Simulation summary

- trigonal Bi$_4$GeTe$_7$ (P-3m1, trigonal), uniaxial [11-20] strain of -0.8%: rVV10 volume 35 Å3/atom
- GaNbO4 (F-43m): SevenNet-0 (machine-learned potential) volume 26 Å3/atom [lab value: GaNbO4 (C2): volume 12.59 Å³/atom (diffraction)]
- orthorhombic IrNi$_5$TaTi (Pmm2, orthorhombic), -1% equibiaxial strain in (010): HSE06 volume 12 Å3/atom
- ZnTe (F-43m): PET-OMat-S+D3(BJ) (machine-learned potential) volume 28 Å3/atom [lab value: volume 28.08 Å³/atom (diffraction)]
- Cd2GeSiP4 (I-4): r²SCAN+rVV10 volume 22 Å3/atom
- rhombohedral AgCu$_3$Ni (R3m, rhombohedral): HSE03 (remark: doubtful) volume 13 Å3/atom
- monoclinic Br$_6$MoPb (C2/m, monoclinic): r²SCAN+U+rVV10 volume 33 Å3/atom
- orthorhombic Hg$_4$MgSe$_4$Te$_2$Zn (C222, orthorhombic): r2SCAN volume 30 Å3/atom
- orthorhombic Br$_3$CsK$_2$ (Immm, orthorhombic), under 6 GPa: MACE-MPA-0 (machine-learned potential) volume 32 Å3/atom
- monoclinic As$_4$BeMgPbSn (C2, monoclinic): r2SCAN volume 25 Å3/atom
- tetragonal ZrS (zirconium monosulfide) (P4/nmm, tetragonal), +1.6% equibiaxial strain in (110): r2SCAN volume 18 Å3/atom [lab value: unstrained ZrS (P4/nmm): volume 19.88 Å³/atom (diffraction)]
- chalcopyrite copper indium selenide: LDA volume 23 Å3/atom [lab value: volume 24.26 Å³/atom (diffraction)]
- Ni3Li3Ga2 (Pmmm): r2SCAN volume 12 Å3/atom
- monoclinic Tl3Ce2BiS6 (C2/m, No. 12): r²SCAN+rVV10 volume 28 Å3/atom
- orthorhombic ordered In$_{0.6}$Ga$_{0.4}$P (Imm2, orthorhombic): r2SCAN volume 23 Å3/atom
- Ba2Cr3As2O2 (I4/mmm): r2SCAN volume 19 Å3/atom